Computed values

Calculations on tetragonal Mg2SnSiN4 (I-42m) with r2SCAN yield a heat of formation of -0.86 eV per atom.

With r2SCAN, we obtain for tetragonal Ti3Pd12Cd (P4/mmm) a heat of formation of -0.59 eV per atom.

With r2SCAN, we obtain for YPd12Bi3 (P4/mmm) a heat of formation of -0.39 eV per atom.

Calculations on orthorhombic RbLiNp2Se4 (Cmcm) with r2SCAN+rVV10 yield a heat of formation of -1.75 eV per atom.

With r2SCAN, we obtain for BiNbO4 (P213) a heat of formation of -2.20 eV per atom.

With HSE06, we obtain for Ta4AlSi (I422) a heat of formation of -0.47 eV per atom.

With r2SCAN, we obtain for rhombohedral AgCu(SO4)2 (R-3) a heat of formation of -1.07 eV per atom.

Calculations on monoclinic K2Na2SiO4 (C2/m) with SCAN (remark: doubtful: it includes the strain energy of another functional's geometry) yield a heat of formation of -1.76 eV per atom.

With r2SCAN+D3(BJ), we obtain for tetragonal LuSb2O4Cl (P4/mmm) a heat of formation of -2.24 eV per atom.

With r2SCAN, we obtain for tetragonal La3Mo2N6 (I4/mmm) a heat of formation of -1.26 eV per atom.

Calculations on K3W4O12 (Im-3m) with r2SCAN yield a heat of formation of -2.34 eV per atom.

Calculations on cubic SrCe3Hg4 (Im-3m) with PBEsol yield a heat of formation of -0.33 eV per atom.

Calculations on orthorhombic W2Si3O12 (Cccm) with PBEsol yield a heat of formation of -2.50 eV per atom.

With SevenNet-l3i5+D3(BJ) (machine-learned potential), we obtain for Sr2HfO4 (Pbam) a heat of formation of -3.27 eV per atom.

With r2SCAN, we obtain for Ta2Nb10InSn3 (Pmmm) a heat of formation of -0.16 eV per atom.

With r2SCAN+rVV10, we obtain for hexagonal PtZn2Sn (P63/mmc) (remark: doubtful: it includes the strain energy of another functional's geometry) a heat of formation of -0.24 eV per atom.

Calculations on orthorhombic AuF2 (Immm) with r2SCAN yield a heat of formation of -0.93 eV per atom.

With r2SCAN+D3(BJ), we obtain for CAl4Cl6O (R3m) a heat of formation of -1.08 eV per atom.

Calculations on MgPt5As (P4/mmm) with r2SCAN yield a heat of formation of -0.53 eV per atom.

Experimentally, Sr(BF4)2 (phase not stated) has a formation enthalpy of -921 kcal/mol (298 K). Calculations on trigonal Sr(BF4)2 (P-3m1) with r2SCAN+rVV10 yield a heat of formation of -3.47 eV per atom.

With r2SCAN, we obtain for orthorhombic Tm3InS6 (Pnnm) a heat of formation of -1.96 eV per atom.

Calculations on monoclinic K2Na2PbO4 (C2/m) with PBEsol yield a heat of formation of -1.30 eV per atom.

Calculations on a random solid solution of Ba0.1Sr0.9MoO4 (I41/a) with r2SCAN yield a heat of formation of -2.77 eV per atom.

Measurements on MoSe2 (P63/mmc) find a formation enthalpy of -234.2 kJ/mol (powder, 298.15 K, fluorine-combustion calorimetry). Calculations on 3R-MoSe2 (R3m) with r2SCAN+rVV10 yield a heat of formation of -0.75 eV per atom.